Task: estimate the r2SCAN+rVV10 result for TlPuBr6 (R-3).
Answer: mean atomic volume 32.8 Å³ per atom

Task: estimate the hybrid DFT (HSE06) result for Sc3InS6 (R3).
Answer: calculated bandgap 2.41 eV

Task: estimate the r2SCAN+rVV10 with HSE06 band edges result for a Pt(110)/BaSiN₂(010) stack (remark: this method failed a lab check: a barrier's change between two metals on one substrate).
Answer: barrier height ΦBn 3.70 eV and barrier height ΦBp 0.433 eV

Q: What does DFT (r2SCAN) give for orthorhombic In₅CuLa₆ (Cmmm, #65)?
A: The ε2 at 0.5 eV excluding the intraband (Drude) term is 36, the ε2 at 0.75 eV excluding the intraband (Drude) term is 30, the ε2 at 1 eV excluding the intraband (Drude) term is 42, the ε2 at 1.25 eV excluding the intraband (Drude) term is 38, the ε2 at 1.5 eV excluding the intraband (Drude) term is 29 and the ε2 at 2 eV excluding the intraband (Drude) term is 21.

Task: estimate the DFT (r2SCAN) result for orthorhombic C₃H₁₀Mn₂N₂Se₂ (Cmc2₁, #36).
Answer: mean Mn spin magnetic moment including the spin polarization it induces 4.88 μ_B

Task: estimate the r2SCAN with HSE06 band edges result for a vanadium-for-copper substitution in hexagonal CuSrAs (P6₃/mmc, #194) (Δμ at the growth limit of lowest defect ΔHf) (remark: further charges may be stable).
Answer: formation energy at the VBM for charge state +1 1.55 eV and formation energy at the VBM for charge state 0 1.50 eV

Task: estimate the r2SCAN+rVV10 result for triclinic C₅H₄O₃N₂S₂ (P1̄, #2).
Answer: mean atomic volume 10.7 Å³ per atom
In the lab, it shows a volume of 11.38 Å³/atom (293 K, diffraction).

Task: estimate the DFT (r2SCAN) result for orthorhombic MnMg₁₄CaO₁₆ (Pmmm, #47).
Answer: mean-field estimate of the ordering temperature 166 K, Curie–Weiss θ -163 K and spin-wave velocity vsw (maximum) 11 km s⁻¹

Task: estimate the DFT (r2SCAN) result for monoclinic NiYLa (P2₁/m, #11).
Answer: average Bader charge of La 0.57 e, average Bader charge of Y 1.18 e and average Bader charge of Ni -1.75 e

Task: estimate the r2SCAN with HSE06 band edges result for a beryllium antisite on the zinc site in tetragonal ZnBeSi₂P₄ (I4̄, #82) (Δμ at the growth limit of lowest defect ΔHf).
Answer: energy of defect formation with the Fermi level at the gap centre 0.00 eV

Q: What does DFT (r2SCAN) give for bixbyite In₂O₃ (Ia3̄, #206)?
A: The CBM effective mass is 0.21 m_0.
Measurements on it find an electron mass of 0.3 m_e (cubic).

Q: What does LDA against the same mixture relaxed again give for orthorhombic Ta₃HfSi₂ (Fmm2, #42) (compare: mixture)?
A: The energy above the competing phase assemblage in the local-density approximation is 28 meV atom⁻¹.